DFT results

Calculations on the silver chromium sulfide AgCrS2 (space group R3m) with r²SCAN yield a shear modulus μ of 32.2 GPa, a Young's modulus of elasticity of 85.8 GPa, a Poisson ratio of 0.33, a density of 5.07 g/cm³, a bulk modulus (K) of 82.9 GPa and a Ranganathan–Ostoja-Starzewski anisotropy index of 0.79.
Calculations on the Ag-Pd-Au compound AgPdAu6 (space group I4/mmm) with r²SCAN yield a lowest zone-center optical phonon frequency (negative if imaginary) of 57.60 cm⁻¹.
Calculations on the point defect Mn_Zn in zinc bromide ZnBr2 (space group I41/acd) with r²SCAN+rVV10 with HSE06 band edges (remark: further charges may be stable) yield a no-phonon line energy for electron trapping by the defect in charge state +1 of 4.20 eV, a reorganization energy for electron capture by the q = +1 defect of 0.42 eV, a mean energy of the phonons coupled to electron capture by a center of charge +1 of 20 meV and a peak emission energy E_em for electron capture at charge +1 (if radiative) of 3.78 eV.
Calculations on SiGe5 (space group Imm2) with LDA (remark: without LO-TO splitting) yield a highest Γ-point phonon frequency of 396 cm⁻¹.
With r²SCAN, we obtain for the lanthanum phosphide LaP5 (space group P21/m) an occupation n_5d per La atom of 1.9, an occupied La 5d band center relative to the valence band maximum of -3.27 eV, an occupation n_4f per La atom of 0.2, an occupied La 4f band center relative to the valence band maximum of -1.98 eV, an occupation n_3p per P atom of 3.5 and an occupied P 3p band center relative to the valence band maximum of -4.08 eV.
Calculations on 3R-NbS2 (+0.5% biaxial strain parallel to (0001)) with r²SCAN+D3(BJ) yield a lowest zone-center optical phonon frequency (negative if imaginary) of 217.1 cm⁻¹.
Calculations on Sr2Mn2P2N (space group C2/m) with r²SCAN yield a PDOS(E_F) of strontium 4d orbitals per eV per atom of Sr of 0.065, a PDOS(E_F) of manganese 3d orbitals per eV per atom of Mn of 0.32, a PDOS(E_F) of phosphorus 3p orbitals per eV per atom of P of 0.24 and a PDOS(E_F) of nitrogen 2p orbitals per eV per atom of N of 0.12.
With r²SCAN+U, we obtain for the nickel vanadium oxide NiV2O6 (space group Pmc21) (remark: the magnetic order is undecided) a magnetic moment of 0.22 μB/atom.
Calculations on the point defect La_Ba in barium thorium bromide BaThBr6 (space group Pmma) with r²SCAN+rVV10 with HSE06 band edges (remark: further charges may be stable; Its formation energy is below zero at every Fermi level, so either the crystal takes up this defect in bulk, or a competing phase that would limit it isn't listed) yield an emission bandwidth at 300 K for hole capture by a center of charge 0 of 0.41 eV.
With MS2, we obtain for the Y-Ni-Al compound YNiAl2 (space group Cmcm) a lattice constant a of 4.014 Å, a cell length b of 10.222 Å and a cell length c of 6.829 Å.
In the lab, Zr2Ni (I4/mcm) shows a formation enthalpy of -93.5 kJ/mol (by direct synthesis calorimetry). With RPBE, we obtain for CuAl2-type Zr2Ni a ΔE_f of -0.32 eV atom⁻¹.
With r²SCAN, we obtain for the Sc-Pd-Au compound Sc4PdAu3 (space group Pmmm) an EFG V_zz (Pd) of 1.16 ×10²¹ V/m², a Pd quadrupolar coupling constant C_Q (absolute value) of 18.6 MHz and a max. NQR freq. (Pd) of 5.50 MHz.
With r²SCAN+rVV10 with HSE06 band edges, we obtain for S vacancy in CsDyS4 (space group P4/nbm) an E_ZPL (hole capture, initial charge -1) of 1.54 eV, a lattice relaxation energy for hole capture by the -1 charge state of 1.00 eV, a mean phonon energy E_ph for capture of a hole by the -1 charge state of 31 meV, a lower bound on the Huang–Rhys factor S for hole capture in charge state -1 of 32.3 and a classical barrier ΔE_b for non-radiative hole capture in the -1 charge state of 0.07 eV.
With r²SCAN, we obtain for a-Al2O3 with a Zn3Hf metal gate (remark: a learned potential made the glass) a vacuum work function of the separated metal slab of 3.989 eV and a rigid work of separation of 1.239 J m-2.
Calculations on the gallium aluminum phosphide GaAl2P3 (space group Cc) with HSE06 yield a theoretical smallest direct band-gap energy E_g,dir of 2.63 eV and a theoretical E_g (with SOC) of 2.26 eV.
With r²SCAN+U, we obtain for ZnNi4O8 (space group R-3m) a ΔE_f of -0.95 eV atom⁻¹.
Calculations on fcc Ni(100)/tetragonal Ba2OTe(001) with r²SCAN+rVV10 with HSE06 band edges (remark: this method failed a lab check: a barrier's change between two metals on one substrate) yield a Schottky barrier height for electrons of -0.192 eV and a Schottky barrier height for holes of 2.61 eV.
With r²SCAN, we obtain for the Mg-In-Sn compound Mg2InSn3 (space group P4/mmm) a shear modulus μ of 8.5 GPa, a Young's modulus of elasticity of 24.0 GPa, a Poisson ratio of 0.41, a density of 5.78 g/cm³, a bulk modulus (K) of 45.3 GPa and a Ranganathan–Ostoja-Starzewski anisotropy index of 0.96.
Calculations on the calcium europium iodide CaEuI4 (space group P2/m) with r²SCAN+rVV10 yield a NN Ca–I separation of 3.13 Å and a NN Eu–I separation of 3.22 Å.
Calculations on Cs3GaTe4 (space group Imm2) with r²SCAN+rVV10 yield an interband part of Im ε(ω) at a photon energy of 0.5 eV of 4.9, an interband part of Im ε(ω) at a photon energy of 0.75 eV of 1.4, an interband part of Im ε(ω) at a photon energy of 1 eV of 0.80, an interband part of Im ε(ω) at a photon energy of 1.25 eV of 0.32, an interband part of Im ε(ω) at a photon energy of 1.5 eV of 1.4 and an interband part of Im ε(ω) at a photon energy of 2 eV of 0.71.
With LDA, we obtain for the (11-20) surface plane of Sr-Ag-In compound SrAgIn2 (space group R-3m) (t_film = 9.3 Å) (remark: doubtful: it includes the strain energy of another functional's geometry) a surface formation energy of 0.81 J m-2.
With r²SCAN, we obtain for Ac2MgTiO6 (space group R-3) a theoretical energy gap of 3.68 eV.
With PBEsol, we obtain for the cesium lithium thallium chloride Cs2LiTlCl6 (space group Fm-3m) (+1.5% biaxial strain parallel to (001)) a lowest zone-center optical phonon frequency (negative if imaginary) of 31.36 cm⁻¹, an average high-frequency dielectric constant of 3.502 and a long-wavelength index of refraction (isotropic average) of 1.871.
Calculations on cubic TiN(100)/hexagonal MnTe(10-10) with r²SCAN+rVV10 with HSE06 band edges (remark: this method failed a lab check: a barrier's change between two metals on one substrate) yield a Schottky barrier height for electrons of 0.23 eV and a Schottky barrier height for holes of 0.84 eV.
With r²SCAN+rVV10, we obtain for the calcium silver antimonide CaAgSb (space group P21/m) an E_above_hull of 0.0 meV/atom, an E_coh per atom of 3.53 eV atom⁻¹, a density of 6.11 g/cm³ and an E_form (SOC) of -0.801 eV atom⁻¹.
Calculations on the barium strontium ruthenium germanide BaSrRu2Ge2 (space group P4mm) with r²SCAN yield an average Bader charge of Ba of 1.10 e, an average Bader charge of Sr of 1.27 e, an average Bader charge of Ru of -0.61 e and an average Bader charge of Ge of -0.58 e.
Calculations on Li3IO4 (space group Pmn21) with r²SCAN yield an E_above_hull of 121 meV/atom, an E_coh per atom of 3.59 eV atom⁻¹, a density of 3.56 g/cm³ and an E_form (SOC) of -1.413 eV atom⁻¹.
Calculations on the Ca-Sc-Co compound CaScCo4 (space group F-43m) with r²SCAN + spin-orbit coupling yield a m_L(Ca) with spins along the a direction of -0.002 μB, a m_L(Sc) with spins along the a direction of -0.012 μB and a m_L(Co) with spins along the a direction of 0.088 μB.
Calculations on CaMoB3 (space group P21/m) with r²SCAN yield an EFG V_zz (Ca) of -3.04 ×10²¹ V/m², a quadrupole asymmetry parameter for calcium of 0.27, a Ca quadrupolar coupling constant C_Q (absolute value) of 3.00 MHz, a max. NQR freq. (Ca) of 0.638 MHz, an EFG V_zz (Mo) of 5.58 ×10²¹ V/m² and a quadrupole asymmetry parameter for molybdenum of 0.64.
With HSE06, we obtain for ThTiO4 (space group I41/a) a theoretical smallest direct band-gap energy E_g,dir of 5.55 eV.
Calculations on Nb5Mo4Rh (space group P4/mmm) with r²SCAN yield an ε′(633 nm) of -9.3 and an imaginary permittivity ε″ at 633 nm of 27.
With r²SCAN, we obtain for the Ba-Pd-Ag compound Ba6PdAg5 (space group Cmmm) (remark: metallic, and in good metals electrons carry most of the heat) a B/G of 2.33, a longitudinal sound velocity v_L of 2.65 km/s, a sound velocity v_T (shear mode) of 1.38 km/s, a mean sound velocity v_m of 1.55 km/s, a Debye temperature of 144 K and a minimum phonon thermal conductivity of 0.29 W m⁻¹ K⁻¹.